{"compound": "Zr2Te4O11Br2", "space_group": "P-1, No. 2", "method": "r2SCAN+rVV10", "average volume per atom [Å3/atom]": 17.4, "observed": "volume = 17.41 Å³/atom (100 K, diffraction)"}
{"compound": "Mo2RhAl5", "space_group": "P4/mmm, No. 123", "method": "PBEsol", "D(E) averaged from about 0.2 eV below to about 0.2 eV above EF [states/eV per atom]": 0.742, "Hill shear modulus [GPa]": 67.11, "Young's modulus (Voigt–Reuss–Hill average) [GPa]": 176.8, "C11 [GPa]": 222.2, "C12 [GPa]": 156.4, "C13 [GPa]": 113.5}
{"compound": "CuFe5O8", "space_group": "F-43m", "method": "r2SCAN", "calculated band gap Eg [eV]": 0.00}
{"compound": "AlB2-type MgB2", "system": "at p = 20 GPa", "method": "WC", "lowest q = 0 optical phonon frequency ν_opt (minus sign if imaginary) [cm-1]": 415.5}
{"compound": "Sc2O3", "space_group": "R-3c, No. 167", "method": "r2SCAN", "ρ [g cm⁻³]": 3.92, "formation energy ΔEcp relative to the most competing phases [meV atom⁻¹]": 37, "cohesive energy [eV/atom]": 7.14, "observed": "Sc2O3 (Ia-3): cohesive energy = 7.03 eV per atom (with the zero-point motion left in, extrapolated to 0 K, from enthalpies of formation and atomisation); Sc2O3 (cubic, Ia-3): density = 3860 kg/m³"}
{"compound": "WMoB", "space_group": "P3m1", "system": "on the lattice of WMoC", "method": "PBEsol", "ρph(300 K) in the ab plane [μΩ cm]": 12.97, "ρph(300 K) along c [μΩ cm]": 7.947, "dimensionless electron–phonon coupling λel-ph": 0.324, "electron mean free path (EMFP) at 300 K [nm]": 10.05}
{"compound": "ScAlP2", "space_group": "P-4m2, No. 115", "method": "PET-MAD-S 1.6 (machine-learned potential)", "formation enthalpy [eV/atom]": -0.89}
{"compound": "Co3O4", "space_group": "Fdd2, No. 43", "method": "r2SCAN+U", "ρ [g cm⁻³]": 4.76, "observed": "Co3O4 (Fd-3m): density = 6.07 g/cm³ (288 to 298 K)"}
{"compound": "BV2", "space_group": "P-3m1, No. 164", "system": "cell parameters taken from CV2", "method": "r2SCAN", "ρph(300 K) in the ab plane [μΩ cm]": 15.79, "ρph(300 K) along c [μΩ cm]": 36.10, "dimensionless electron–phonon coupling λel-ph": 0.438, "electron mean free path (EMFP) at 300 K [nm]": 4.732}
{"compound": "ZrTiGeSi3", "space_group": "C2, No. 5", "system": "under biaxial strain of +1% in the (001) plane", "method": "SevenNet-0 (machine-learned potential)", "average volume per atom [Å3/atom]": 16.1}
{"compound": "c-Si", "method": "HSE06@PBE", "calculated direct band gap [eV]": 3.283, "observed": "smallest direct gap = 3.35 eV (diamond structure, at Gamma point)"}
{"compound": "HfTiPd4Pt2", "space_group": "I4/mmm, No. 139", "method": "r2SCAN", "ρ [g cm⁻³]": 14.06, "cohesive energy [eV/atom]": 5.72, "DOS at the Fermi level [per eV per atom]": 0.195}
{"compound": "CrMoN2", "space_group": "P3m1", "system": "2 + 2 superlattice", "method": "vdW-DF", "remark": "doubtful: it includes the strain energy of another functional's geometry", "formation enthalpy [eV/atom]": -0.53}
{"compound": "B2 RuAl", "method": "r2SCAN", "D(E) averaged from about 0.4 eV below to about 0.4 eV above EF [states/eV per atom]": 0.702, "Drude ħω_p (rms average over x, y and z) [eV]": 8.037, "direction-averaged ρλ [10⁻¹⁶ Ω m²]": 5.542}
{"compound": "PbMn2V2O8(OH)2", "space_group": "C2/m, No. 12", "method": "r2SCAN+rVV10", "average volume per atom [Å3/atom]": 11.5}
{"compound": "TiVB2", "space_group": "P4/mmm, No. 123", "method": "r2SCAN", "average volume per atom [Å3/atom]": 10.6}
{"compound": "Cu2BrCl", "space_group": "P4/nmm, No. 129", "method": "r2SCAN+rVV10", "ρ [g cm⁻³]": 5.07, "cohesive energy [eV/atom]": 3.18}
{"compound": "RbReO3", "space_group": "Pm-3m, No. 221", "method": "r2SCAN", "formation enthalpy [eV/atom]": -1.77}
{"compound": "CsCrF4", "space_group": "Cmcm, No. 63", "method": "r2SCAN+U", "ρ [g cm⁻³]": 3.79, "formation energy ΔEcp relative to the most competing phases [meV atom⁻¹]": 49}
{"compound": "Ti2HfCN2", "space_group": "P3m1, No. 156", "method": "r2SCAN", "average volume per atom [Å3/atom]": 10.5}
{"compound": "BaSn2O2(OH)2", "space_group": "P2_1/m, No. 11", "system": "element: Sn", "method": "r2SCAN+rVV10", "site-to-site spread in ¹¹⁹Sn isomer shift (δ_max − δ_min) [mm/s]": 0.01, "ΔEQ(¹¹⁹Sn) [mm/s]": 2.41}
{"compound": "Y2CH2", "space_group": "P-3m1, No. 164", "method": "HSE06+D3", "ρ [g cm⁻³]": 4.76}
{"compound": "Cs3MnBr5", "space_group": "I4/mcm, No. 140", "method": "PBE", "magnetization M [μ_B/atom]": 0.00}
{"compound": "NaSrAs", "space_group": "Pnma", "method": "HSE06+D3", "formation enthalpy [eV/atom]": -1.07}
{"compound": "Mg3Pt5", "space_group": "Cmmm, No. 65", "method": "r2SCAN", "formation enthalpy [eV/atom]": -0.77}
{"compound": "FeCo3", "system": "(001) film, about 8 Å thick ({111} on the underlying cubic axes), with Mn for the outermost Fe", "method": "PBEsol", "WF [eV]": 5.07}
{"compound": "Ba3Au2Bi2", "space_group": "R3m, No. 160", "method": "r2SCAN+rVV10", "average volume per atom [Å3/atom]": 37.0}
{"compound": "Li11BiO7", "space_group": "C2/c, No. 15", "method": "r2SCAN", "effective mass of electrons [m_e]": 0.31}
{"compound": "L12 Zr3Al", "method": "BLYP", "D(E) averaged from about 0.2 eV below to about 0.2 eV above EF [states/eV per atom]": 0.753}
{"compound": "Hf2TaNbC4", "space_group": "P4/mmm, No. 123", "method": "PBEsol", "formation enthalpy [eV/atom]": -0.84}
{"compound": "CsTlTe", "space_group": "F-43m, No. 216", "method": "PBE", "ρ [g cm⁻³]": 3.72, "formation energy ΔEcp relative to the most competing phases [meV atom⁻¹]": 74, "cohesive energy [eV/atom]": 2.31}
{"compound": "CdAs2O6", "space_group": "P-31m", "system": "+2.25% uniaxial strain along [0001]", "method": "LDA", "E_strain [meV atom⁻¹]": 2.585, "longitudinal stress in uniaxial tension (+) or compression (−) [GPa]": 3.367}